Calculated properties

We ran DFT-r2SCAN on ZnNi₄Zr (#216) and found that its zero point swelling is 0.45 % of volume, its volume at 300 K is 12.73 Å³/atom, its density at 300 K is 8.51 g/cm³, its static bulk modulus is 187 GPa, its bulk modulus at 0 K is 183 GPa and its bulk modulus at 300 K is 179 GPa.

We ran DFT-r2SCAN on Sc2MgHfAs4 (P2/m) and found that its elastic constant (C44) is 67.2 GPa, its elastic constant (C55) is 65.0 GPa, its elastic constant (C66) is 60.3 GPa, its elastic constant (C15) is -14.9 GPa, its elastic constant (C25) is 15.2 GPa and its elastic constant (C35) is -1.0 GPa.

When NdNi5Sn (P63/mmc) is calculated with DFT-r2SCAN, the volume is 14.5 Å³ per atom.

We ran DFT-r2SCAN on AuPd₂RhMg₄ (#166) and found that its states at the Fermi level per eV per atom of its element (Rh 4d) is 0.67, its states at the Fermi level per eV per atom of its element (Pd 4d) is 0.26 and its states at the Fermi level per eV per atom of its element (Au 5d) is 0.084.

We ran DFT-r2SCAN on ScAsSe₃ (#11) and found that its formation energy is -1.00 eV per atom.

We ran MS-B86bl on Sn₃NiCa (#107) and found that its formation energy is -0.42 eV per atom.

When SnNi₂ (#194) is calculated with DFT-r2SCAN, the magnetic moment is 0.00 μB per atom.

In experiments on unstrained IrTiSb (F-43m), the smallest direct gap is 2.4 eV (powder, diffuse reflectance). We ran DFT-HSE06 on half-Heusler IrTiSb (uniaxial strain ∥ [110]: +2.4%) and found that its calculated smallest direct gap is 2.394 eV.

We ran DFT-r2SCAN on G-phase Co₁₆Nb₆Ge₇ and found that its largest atomic moment is 1.38 μB, its magnetisation is 0.00 T, its size of the spin polarisation at Fermi level is 0.00 % and its lead of parallel spins over the best other order is -39 meV per magnetic atom.

We ran DFT-r2SCAN on YB2C4 (Cmmm) and found that its volume is 10.2 Å³ per atom.

When Sc3GeTe2 (C2/c) is calculated with DFT-HSE06, the calculated band gap is 0.00 eV.

When rhombohedral Bi (0001) on a wurtz-stannite Cu₂HgSiS₄ (110) substrate is calculated with r2SCAN+rVV10 with HSE06 band edges (remark: this method failed a lab check: a barrier's change between two metals on one substrate), the electron barrier is 0.940 eV and the hole barrier is 0.700 eV.